Simulation summary

With r²SCAN, we obtain for ω-Zr a compression modulus of 97 GPa. In the lab, it shows a bulk modulus of 104 GPa (ultrasonic interferometry at 6.9-10.9 GPa).

With r²SCAN, we obtain for Zr5ZnBi3 in #193 an electric field gradient Vzz at Bi of -14.1 ×10²¹ V/m², a quadrupole asymmetry parameter for bismuth of 0.58, a Bi NQCC (absolute value) of 143 MHz and a max. NQR freq. (Bi) of 23.2 MHz.

Calculations on CrPO5 in #85 with HISS yield a maximum site-projected spin moment of 1.005 μB.

Calculations on natrochalcite-type NaCo2Mo2O10H3 with HSE06 yield a maximum absolute local magnetic moment on Co (atomic-sphere integration) of 2.63 μB.

With r2SCAN+rVV10, we obtain for Mo2Te3Se in #156 (at 300 kelvin) a heat-carrier mean free path (median) of 100 nm, a κ-weighted median phonon speed of 2.3 km/s and a median lifetime of the phonons responsible for heat conduction of 34 ps.

Calculations on half-Heusler TaRuSb(110) on cubic ZnS(110) with r2SCAN+rVV10 yield a work of separation of 1.49 J/m2, a minimum atom–atom distance between film and substrate of 2.43 angstrom and an interface dipole of -0.840 eV.

Calculations on pyrophanite (MnTiO3) in #148 with B3LYP yield a spin magnetic moment of Mn of 4.16 μB. Experimentally, MnTiO3 (R-3) has an ordered moment of 4.55 μB (trigonal, for Mn, 4.2 K).

With r2SCAN+rVV10, we obtain for Y8BiAs3Te4 in #166 an interband ε2 at 3 eV of 7.3 and an interband ε2 at 5 eV of 10.

Calculations on Mg3IrAu2 in P4/mmm with PET-OMAD-S (machine-learned potential) yield a cell volume per atom of 16.3 Å3/atom.

With r²SCAN, we obtain for yttrium on the lanthanum site (Y_La) (site 3 of 4) in La9InAl2 in #123 (1-in-18 replacement) an electronic density of states near the Fermi level (within about 0.4 eV) of 1.143 states/eV per atom.

With r²SCAN, we obtain for BaMgCoGa2 in #123 a compression modulus of 62 GPa.

Calculations on Cr3VO6 in R32 with r2SCAN+U+rVV10 yield a magnetic moment per atom of 0.00 μB/atom.